Simulation summary

Q: What does r2SCAN shifted to the HSE06 gap give for orthorhombic Pd₂GeO₆ (space group Pnnm)?
A: The refractive index at long wavelengths is 2.85, the electronic permittivity is 8.13, the refractive index at 589 nm is 3.35, the birefringence at long wavelengths is 0.276, the birefringence at 589 nm is 0.309 and the onset of direct absorption at 1 per μm is 2.05 eV.

Task: estimate the r2SCAN+U shifted to the HSE06 gap result for triclinic Ti₂LaSr₃O₈ (space group P1).
Answer: refractive index at long wavelengths 2.30, electronic permittivity 5.29, birefringence at long wavelengths 0.320, birefringence at 589 nm 1.165 and onset of direct absorption at 1 per μm 1.56 eV

Task: estimate the r2SCAN+rVV10 shifted to the HSE06 gap result for monoclinic silicon diselenide (space group P2₁/c).
Answer: refractive index at long wavelengths 2.33, electronic permittivity 5.43, refractive index at 589 nm 2.45, birefringence at long wavelengths 0.129, birefringence at 589 nm 0.166 and Abbe number 15

Task: estimate the r2SCAN+rVV10 shifted to the HSE06 gap result for C13H8ClNO3 (space group P-1).
Answer: refractive index at long wavelengths 1.90, electronic permittivity 3.59, refractive index at 589 nm 2.00, birefringence at long wavelengths 0.635, birefringence at 589 nm 0.783 and Abbe number 7.9

Q: What does r2SCAN+rVV10 shifted to the HSE06 gap give for monoclinic PaSr₂Tl₃S₆ (space group C2/m)?
A: The refractive index at long wavelengths is 2.45, the electronic permittivity is 6.02, the refractive index at 589 nm is 2.62, the birefringence at long wavelengths is 0.104, the birefringence at 589 nm is 0.135 and the onset of direct absorption at 1 per μm is 3.18 eV.

Q: What does r2SCAN+rVV10 shifted to the HSE06 gap give for NbPCl10 (space group P-1)?
A: The refractive index at long wavelengths is 1.97, the electronic permittivity is 3.90, the refractive index at 589 nm is 2.07, the birefringence at long wavelengths is 0.020, the birefringence at 589 nm is 0.025 and the Abbe number is 13.

Q: What does r2SCAN+rVV10 shifted to the HSE06 gap give for C9H20Br5N (space group I-4)?
A: The refractive index at long wavelengths is 1.78, the electronic permittivity is 3.18, the refractive index at 589 nm is 1.84, the birefringence at long wavelengths is 0.031, the birefringence at 589 nm is 0.041 and the Abbe number is 18.

Q: What does r2SCAN+rVV10 shifted to the HSE06 gap give for orthorhombic MgLiK₂Cl₅ (space group Cmc2₁)?
A: The refractive index at long wavelengths is 1.63, the electronic permittivity is 2.65, the refractive index at 589 nm is 1.64, the birefringence at long wavelengths is 0.007, the birefringence at 589 nm is 0.008 and the Abbe number is 52.

Task: estimate the r2SCAN shifted to the HSE06 gap result for orthorhombic aluminium phosphate (space group Cmcm).
Answer: refractive index at long wavelengths 1.66, electronic permittivity 2.75, refractive index at 589 nm 1.67, birefringence at long wavelengths 0.025, birefringence at 589 nm 0.025 and Abbe number 96
As measured, AlPO4 (P3221) has an electronic permittivity of 2.35 (along c, optical value quoted from Weber's handbook). As measured, AlPO4 (berlinite, P3121) has a refractive index of 1.524 (at 589 nm).

Q: What does r2SCAN shifted to the HSE06 gap give for monoclinic In₂Ag₂GeO₆ (space group C2/m)?
A: The refractive index at long wavelengths is 1.98, the electronic permittivity is 3.93, the refractive index at 589 nm is 2.04, the birefringence at long wavelengths is 0.046, the birefringence at 589 nm is 0.050 and the onset of direct absorption at 1 per μm is 3.45 eV.

Task: estimate the r2SCAN shifted to the HSE06 gap with spin–orbit coupling result for Pb2ScSbO6 (space group C2/c).
Answer: refractive index at long wavelengths 2.33, electronic permittivity 5.41, refractive index at 589 nm 2.42, birefringence at long wavelengths 0.011, birefringence at 589 nm 0.013 and Abbe number 19

Task: estimate the r2SCAN+rVV10 shifted to the HSE06 gap result for NiC2N2H4S4 (space group P21/c).
Answer: refractive index at long wavelengths 2.06, electronic permittivity 4.23, refractive index at 589 nm 2.14, birefringence at long wavelengths 0.379, birefringence at 589 nm 0.436 and Abbe number 15